Formula  Space group  System  measured  Theory  Remark  Result
orthorhombic La6PdAg5  Cmmm  -  -  DFT (r2SCAN)  -  average net Bader charge per La atom 1.33 e; average net Bader charge per Pd atom -1.65 e; average net Bader charge per Ag atom -1.26 e
triclinic La4Zr3O12  P1  Al incorporated on the Zr sublattice, 1a (0.72, 0.41, 0.88)  -  r²SCAN with HSE06 band edges  -  E(0/-) - E_VBM 1.36 eV; E_CBM - E(0/-) 4.11 eV
tetragonal TaAs(001)/cubic GaP(100) interface  -  -  -  r²SCAN+rVV10  -  smallest cross-interface atomic separation 2.38 Å
hexagonal Am4OBr6  P63mc  -  -  r²SCAN+rVV10  -  single-axis rms displacement u_rms (Am, 0 K) 0.037 Å; single-axis rms displacement u_rms (O, 0 K) 0.060 Å; single-axis rms displacement u_rms (Br, 0 K) 0.050 Å
A15 Ti3Ir  Pm-3n  -  -  HSEsol  -  magnetic moment per atom 0.33 μB/atom
6H-perovskite Ba3NiRu2O9  -  -  -  r²SCAN+U  -  abs(CQ) for Ru 10.7 MHz; highest Ru NQR frequency 3.18 MHz
rhombohedral Li2ZrTeO6  R3  -  -  DFT (r2SCAN)  signs depend on the cell's orientation  ionic contribution to the Pockels coefficient r33 3.91 pm/V; ionic contribution to the Pockels coefficient r13 -2.34 pm/V; ionic contribution to the Pockels coefficient r22 -0.47 pm/V; ionic contribution to the Pockels coefficient r11 -0.34 pm/V; ionic contribution to the Pockels coefficient r41 -0.36 pm/V; ionic contribution to the Pockels coefficient r51 0.30 pm/V
monoclinic ZrSi  P21/m  -  ZrSi (Cmcm): volume 17.49 Å³/atom (diffraction)  DFT (PBEsol)  doubtful: it relaxed to a cell whose proportions differ from the given one's by over 8%  volume per atom 17.2 Å^3/atom
o-YbMnO3  -  -  YbMnO3 (P63cm): optical gap 1.35 eV (powder, absorption edge)  hybrid DFT (HSE06)  -  calculated minimum vertical gap between the valence and conduction bands 0.32 eV
triclinic Mg2TiNbO5N  P-1  (-113) slab  -  DFT (r2SCAN)  -  surface energy σ 1.09 J/m2
Ge2SiS4  P21/c  -  -  r²SCAN and r²SCAN+rVV10  -  electronic dielectric constant 6.22; lattice contribution to the permittivity ε_latt 5.44; n 2.49; Δn 0.154; reflectance R (hν < Eg) 0.183; electronic polarizability volume 24.7 Å³ per formula unit
monoclinic ordered Sr0.75Ca0.25VO3  Cm  -  -  r²SCAN+U  -  CBM effective mass 2.30 mₑ
B2 MnZn  -  (111) slab, terminated by Mn over Zn  -  DFT (r2SCAN)  -  WF 3.74 eV
a-Sb0.4Se0.6  -  -  -  r²SCAN with HSE06's shift  a learned potential made the glass  n(1550 nm) 3.302
tetragonal La2ScSnC  P4/mmm  -  -  DFT (r2SCAN)  -  dNN(Sc–C) 2.31 Å; dNN(La–C) 2.63 Å; dNN(La–Sn) 3.50 Å
trigonal HfW4Si3C8  P3m1  biaxial ε∥ = +3%, (0001) plane  -  DFT (r2SCAN)  -  strain perpendicular to the (0001) plane -2.089 %
orthorhombic GaP  Pnnm  -  GaP (sphalerite, F-43m): formation enthalpy -24.9 kcal/mol (298 K, from cell with black phosphorus, emf)  DFT (r2SCAN)  -  formation enthalpy -0.48 eV per atom
tetragonal Mo2Al  I4/mcm  -  -  PET-MAD-S 1.6 (machine-learned potential)  -  volume per atom 15.3 Å^3/atom
beta-SiB3  -  Al incorporated on the Si sublattice, site multiplicity 8, Wyckoff letter h, frac. coords 0 0.15 0.0  -  r²SCAN with HSE06 band edges  further charges may be stable  E(0/-) - E_VBM 1.22 eV; E_CBM - E(0/-) 0.96 eV
CaIn2F8  C2/m  -  -  DFT (r2SCAN)  -  Fröhlich coupling constant α for electrons 4.32; binding energy of the electron polaron 204 meV; electron polaron effective mass 1.7 mₑ; average LO phonon energy 44 meV
monoclinic Tl2CaPaTe4  P2/m  -  -  r²SCAN+rVV10  -  energy offset ΔE to the next same-spin valence band 0.68 eV
NASICON-type PbTi4(PO4)6  -  conduction-band electrons  -  HSE06 + spin-orbit coupling  The electrons are so heavy that they may hop rather than move in bands, which the calculation assumes  max. power factor/τ (T = 300 K) 2.9 ×10¹⁰ W/(m K² s); max. power factor/τ (T = 600 K) 4.0 ×10¹⁰ W/(m K² s); max. power factor/τ (T = 900 K) 4.1 ×10¹⁰ W/(m K² s)
monoclinic Li3Pb2PaS6  C2/m  -  -  DFT (r2SCAN)  -  hull distance 15 meV atom⁻¹; cohesion energy 4.21 eV per atom; crystal density 5.24 g/cm3; formation enthalpy with spin-orbit coupling -1.298 eV per atom
hexagonal ErPdZn  P-62m  -  -  DFT (r2SCAN)  -  volume per atom 18.9 Å^3/atom